{"formula": "Zr3TiAs4", "sg": "P3m1", "case": "(11-20) surface, 5.6 Å film", "xc": "DFT (r2SCAN)", "D(E) averaged from about 0.2 eV below to about 0.2 eV above EF [states/eV per atom]": 0.475}
{"formula": "V2MoCrN4", "sg": "P-6m2", "xc": "SevenNet-l3i5 (machine-learned potential)", "shear modulus (VRH average) [GPa]": 130.3, "Young's modulus (Voigt–Reuss–Hill average) [GPa]": 342.0, "elastic constant C11 [GPa]": 458.4, "elastic constant C12 [GPa]": 217.1, "elastic constant C13 [GPa]": 164.2, "elastic constant C33 [GPa]": 770.8}
{"formula": "FrRbS4", "sg": "C2/m", "xc": "DFT-PBEsol", "density ρ [g/cm^3]": 4.116, "average nearest-neighbour interatomic distance [angstrom]": 2.504, "lattice constant a [angstrom]": 7.747, "lattice parameter b [angstrom]": 4.703, "lattice parameter c [angstrom]": 9.708, "lattice angle β of the conventional cell [°]": 94.88}
{"formula": "TeSe2", "sg": "R-3m", "xc": "HSE06 with spin–orbit coupling", "undoped electrical conductivity over relaxation time along the a axis at room temperature [×10¹⁸ per Ω m s]": 0.017, "undoped electrical conductivity over relaxation time along the a axis at 600 K [×10¹⁸ per Ω m s]": 0.51, "undoped electrical conductivity over relaxation time along the a axis at 900 K [×10¹⁸ per Ω m s]": 1.9, "ratio of c-axis electrical conductivity to relaxation time at room temperature without doping [×10¹⁸ per Ω m s]": 0.014, "ratio of c-axis electrical conductivity to relaxation time at 600 K without doping [×10¹⁸ per Ω m s]": 0.30, "ratio of c-axis electrical conductivity to relaxation time at 900 K without doping [×10¹⁸ per Ω m s]": 0.92}
{"formula": "ScRu2B3", "sg": "Cmcm", "xc": "DFT (r2SCAN)", "bulk modulus B [GPa]": 256}
{"formula": "Ge", "sg": "I4/mmm", "xc": "DFT (r2SCAN)", "V/N [Å³/atom]": 24.2, "observed": "Ge (Fd-3m): volume 22.63 Å³/atom (298 K, diffraction)"}
{"formula": "NiCoSe4", "sg": "P2/m", "xc": "r²SCAN+rVV10", "V/N [Å³/atom]": 17.9}
{"formula": "MgCdS2", "sg": "R-3m", "xc": "DFT (r2SCAN)", "Cd 4d electron count per atom (filled states)": 10, "cadmium 4d band centre (filled states only, valence band top at zero) [eV]": -7.69, "S 3p electron count per atom (filled states)": 5.4, "sulfur 3p band centre (filled states only, valence band top at zero) [eV]": -2.05}
{"formula": "Al4As3Sb", "sg": "Pmm2", "case": "at 4.5 GPa", "xc": "DSH", "theoretical minimum direct band gap [eV]": 1.483}
{"formula": "Cd3ZnTe4", "sg": "P-43m", "xc": "derived from G0W0@HSE06", "Eg(G0W0) − Eg(HSE06) [eV]": 0.38}
{"formula": "NiRh2S4", "sg": "Imma", "xc": "DFT (r2SCAN)", "partial DOS of Ni 3d states at EF per eV and Ni atom": 0.44, "partial DOS of Rh 4d states at EF per eV and Rh atom": 0.64, "partial DOS of S 3p states at EF per eV and S atom": 0.33}
{"formula": "Ge3Si6C", "sg": "Imm2", "case": "neutral Ge monovacancy (site 3 of 3), cell size N_atoms = 50", "xc": "AM05", "remark": "doubtful: the average over energy may be far from the value at the Fermi level itself, and can even change the other way", "D(E) averaged from about 0.4 eV below to about 0.4 eV above EF [states/eV per atom]": 0.080}
{"formula": "CuS2F", "sg": "C2221", "xc": "HSE06 with spin–orbit coupling", "thermoelectric power of the undoped crystal parallel to the a axis at room temperature [μV K⁻¹]": -9, "thermoelectric power of the undoped crystal parallel to the a axis at 600 K [μV K⁻¹]": -15, "thermoelectric power of the undoped crystal parallel to the a axis at 900 K [μV K⁻¹]": -22, "intrinsic b-axis thermopower at room temperature [μV K⁻¹]": 10, "intrinsic b-axis thermopower at 600 K [μV K⁻¹]": 19, "intrinsic b-axis thermopower at 900 K [μV K⁻¹]": 26}
{"formula": "cubic Mg2Si", "xc": "DFT (r2SCAN)", "highest phonon frequency ω_max [1/cm]": 354, "highest zone-centre LO frequency [1/cm]": 354, "first moment of the normalized phonon density of states [1/cm]": 231, "Debye temperature from the mean phonon frequency [K]": 442, "largest gap in the phonon spectrum [1/cm]": 0, "phonon zero-point energy EZP [meV atom⁻¹]": 42.9, "observed": "zone-centre LO phonon 350 cm⁻¹ (300 K, free-carrier Drude term subtracted, dispersive Fourier reflection spectroscopy), Debye temperature 398 K"}
{"formula": "CuNbF6", "sg": "P-31c", "xc": "DFT (r2SCAN)", "convex hull distance ΔE_hull [meV atom⁻¹]": 28, "cohesion energy [eV atom⁻¹]": 4.77, "density ρ [g/cm^3]": 4.13}
{"formula": "cubic Y2O3", "sg": "Ia-3", "case": "Si on Y's site next to a vacancy of Y", "xc": "hybrid DFT (HSE06)", "binding energy Eb (energy cost of separating the pair) for Si_Y^{•} + V_Y′′′ → (Si_Y–V_Y)′′ [eV]": 1.39}
{"formula": "Cs3Rb5S4", "sg": "Pm", "xc": "mBEEF", "V/N [Å³/atom]": 39.1}
{"formula": "Li3P(10-10)/Ba2TiO4(001) stack", "xc": "r²SCAN+rVV10", "interfacial work of separation [J/m²]": 1.06, "minimum distance across the interface d_min [angstrom]": 1.90, "interface dipole potential [eV]": 0.919}
{"formula": "TiOsGe", "sg": "Ima2", "xc": "DFT (r2SCAN)", "heat of formation [eV atom⁻¹]": -0.58}
{"formula": "MgAuSb", "sg": "F-43m", "xc": "hybrid DFT (HSE06)", "theoretical bandgap energy [eV]": 0.00}
{"formula": "HgMg3Se3Te", "sg": "P3m1", "case": "biaxial ε∥ = +1.2%, (11-20) plane", "xc": "hybrid DFT (HSE06)", "V/N [Å³/atom]": 29.0}
{"formula": "chalcopyrite ZnSnAs2", "xc": "hybrid DFT (HSE06)", "lattice constant a [angstrom]": 5.885, "lattice parameter c [angstrom]": 11.79, "density ρ [g/cm^3]": 5.433, "average nearest-neighbour interatomic distance [angstrom]": 2.518, "mean separation ⟨d⟩ between zinc and its 4 closest neighbors [angstrom]": 2.485, "observed": "a = 5.851, c = 11.703 Å (experimental value quoted from earlier work), density 5.533 g/cm³ (chalcopyrite, 298 K, X-ray)"}
{"formula": "(11-23) ZnInPSe surface", "sg": "R3m", "xc": "r²SCAN+rVV10", "remark": "may be polar", "surface energy σ [J/m²]": 0.92}
{"formula": "Rh4PtGa", "sg": "Cmmm", "xc": "DFT (r2SCAN)", "Rh 4d electron count per atom (filled states)": 8.2, "band center ε_4d − EF of occupied Rh states [eV]": -2.85, "Pt 5d electron count per atom (filled states)": 8.8, "band center ε_5d − EF of occupied Pt states [eV]": -3.74, "Ga 4s electron count per atom (filled states)": 1.1, "band center ε_4s − EF of occupied Ga states [eV]": -7.43}
{"formula": "BaMnGe", "sg": "P4/nmm", "xc": "PBEsol+DMFT", "largest long-lived d-shell local moment in the paramagnetic state [μB]": 2.669, "largest instantaneous d-shell moment m_inst [μB]": 3.070}
{"formula": "W2Mo", "sg": "Fmmm", "xc": "hybrid DFT (HSE06)", "remark": "doubtful: it includes the strain energy of another functional's geometry", "heat of formation [eV atom⁻¹]": 0.00}
{"formula": "La3Mo4O16F", "sg": "P-1", "case": "substitutional Mg on the La site, 2i, frac. coords. 0.22 0.72 0.38, growth conditions minimizing the defect's E_form", "xc": "r²SCAN with HSE06 band edges", "remark": "further charges may be stable", "defect formation energy at the valence band maximum (q = 0) [eV]": 3.00, "defect formation energy at the valence band maximum (q = -1) [eV]": 4.28}
{"formula": "Y2Ga3Sn3", "sg": "Pmmm", "xc": "DFT (r2SCAN)", "imaginary part of the dielectric constant due to interband transitions at 0.5 eV": 79, "imaginary part of the dielectric constant due to interband transitions at 0.75 eV": 61, "imaginary part of the dielectric constant due to interband transitions at 1 eV": 55, "imaginary part of the dielectric constant due to interband transitions at 1.25 eV": 45, "imaginary part of the dielectric constant due to interband transitions at 1.5 eV": 39, "imaginary part of the dielectric constant due to interband transitions at 2 eV": 28}
{"formula": "RbLaS2", "sg": "R-3m", "xc": "r²SCAN and r²SCAN+rVV10", "static dielectric constant": 11.5}
{"formula": "CsRb2CdF5", "sg": "Immm", "xc": "DFT (r2SCAN)", "Rb quadrupolar coupling constant CQ (absolute value) [MHz]": 15.5, "position of the highest-frequency peak in the rubidium NQR spectrum [MHz]": 7.78, "electric field gradient Vzz at Cd [×10²¹ V/m²]": -1.90, "asymmetry parameter η of the Cd EFG tensor": 0.13}
{"formula": "InPSe3S", "sg": "P1", "case": "hole-type charge carriers", "xc": "r²SCAN with spin–orbit coupling", "maximum power factor divided by relaxation time at room temperature with a Seebeck coefficient magnitude of at least 100 μV/K [×10¹⁰ W/(m K² s)]": 7.6}
{"formula": "YPdSn", "sg": "Pnma", "case": "neutral Sn vacancy, Sn-rich", "xc": "DFT (r2SCAN)", "ΔEf [eV]": 2.81}